DFT results

Crystal  Symmetry  System  experiment  Functional  Result
CsI3  Pnma  -  volume 47.45 Å³/atom (diffraction)  r2SCAN meta-GGA  volume 50.0 Å3/atom
CaPd3H (calcium palladium hydride)  Pm-3m  -  -  r2SCAN meta-GGA  formation energy per atom -0.52 eV/atom
Ta5NbC3 (tantalum niobium carbide)  Cm  -  -  PET-MAD-S 1.6 (machine-learned potential)  lowest Γ-point phonon frequency excluding acoustic modes (imaginary reported as negative) 107.6 cm⁻¹
Li2SrSiO4  P3121  -  -  HSE06 hybrid DFT  calculated minimum vertical gap between the valence and conduction bands 6.68 eV
rutile iridium oxide  -  -  -  GGA-PBE  average DOS within approximately ±0.2 eV of the Fermi level 0.516 states/eV per atom
LaIrSi2 (lanthanum iridium silicide)  Cmcm  -  -  r2SCAN meta-GGA  density 8.26 g cm⁻³; ΔE vs. competing phases -12 meV/atom; DOS at E_F 0.46 per eV per atom
beta-zirconium nitride chloride  -  two-dimensional (2D) nanosheet, 2 monolayers  -  r2SCAN+D3(BJ)  cleaving energy 0.28 J/m²
ScNiAl5  P4/mmm  -  -  GGA-PBEsol  ρ_ph(300 K) along the most conductive axis 7.63 μΩ·cm; ratio of the largest to the smallest principal resistivity 2.35; resistivity due to phonon scattering at 77 K, calculated with Ziman's formula 0.85 μΩ·cm; phonon-limited TCR at 300 K 0.40 % per K; electron mean free time in the Drude model at 300 K 20.6 fs; DFT-PBEsol intraband plasma frequency 5.01 eV
VRuP  Pnma  -  -  r2SCAN, from the Fermi surface  average plasma frequency 1.30 eV
K2Ta3Br9 (potassium tantalum bromide)  C2/m  -  -  r2SCAN+rVV10  calculated E_g 1.35 eV
Ta-Rh-Sn compound Ta6RhSn  Pm-3  -  -  GGA-PBE  density 15.03 g cm⁻³; ΔE vs. competing phases 58 meV/atom; cohesive energy 7.34 eV/atom; DOS at E_F 1.24 per eV per atom
NaAg2BiO4 (sodium silver bismuth oxide)  P2/c  -  -  r2SCAN meta-GGA  formation energy per atom -0.85 eV/atom
GaBP2  P3m1  -  -  GGA-PBE  effective mass of electrons 0.32 m_0
LiCu3Se3  C2/m  -  -  r2SCAN+rVV10  density 5.54 g cm⁻³; cohesive energy 3.57 eV/atom; DOS at E_F 0.466 per eV per atom
AgAl  P-3m1  -  -  DFT-LDA  average Fermi velocity 8.525 10⁵ m/s
delta-Al3Ni2  P-3m1  +1% uniaxial strain along [0001]  -  GGA-PBEsol  average DOS within approximately ±0.2 eV of the Fermi level 0.261 states/eV per atom; isotropically averaged Drude plasma energy 5.379 eV; Drude plasma frequency for light polarized in the basal plane 5.754 eV; Drude plasma energy ħω_p along the c axis 4.536 eV; orientation-averaged ρλ product 13.37 10⁻¹⁶ Ω m²; ρλ perpendicular to the c-axis 11.77 10⁻¹⁶ Ω m²